Computed values

BaLaNi2 intermetallic (No. 38) / r2SCAN meta-GGA / elastic constant (C44) 12.5 GPa / elastic constant (C55) 12.4 GPa / elastic constant (C66) 9.7 GPa
Tl(0001) on TiB(210) (FeB structure) / r²SCAN+rVV10 / work of separation 1.66 J/m² / work of adhesion (at most twice the metal's surface energy) 0.94 J/m² / contact angle 0 degrees / spacing 2.23 Å
gallium arsenide/GaP0.125As0.875 heterojunction, strained to GaP0.125As0.875 (110) / HSE06 + spin-orbit coupling / electron barrier from the first layer into the second 0.047 eV / hole barrier from the first layer into the second 0.076 eV / calculated first layer's gap 1.345 eV / calculated second layer's gap 1.467 eV
crystalline OsTi/a-Al2O3, interfacial oxygen 2 nm⁻² / r2SCAN meta-GGA (remark: a learned potential made the glass; this method failed its lab check) / effective work function 4.555 eV
titanium tantalum fluoride TiTaF (No. 8) / r²SCAN+rVV10 / wavelength (dip in reflectance) 590 nm / reflectance (dip in reflectance) 43 %
tantalum hafnium carbide Ta2HfC3 (No. 71) / DFT (PBEsol) / longitudinal speed of sound in a polycrystal 6.577 km/s / transverse speed of sound in a polycrystal 3.974 km/s / elastic Debye temperature 582.7 K
lithium hydrogen difluoride (No. 166) / r2SCAN meta-GGA / energy of formation -2.5 eV/atom; vs measured: formation enthalpy = -942.5 kJ/mol (298.15 K, National Bureau of Standards evaluation of thermochemical data)
BaMg4Ga2 intermetallic (No. 65) / r2SCAN meta-GGA / quadrupole coupling size (Ga) 15.7 MHz / highest NQR line (Ga) 7.85 MHz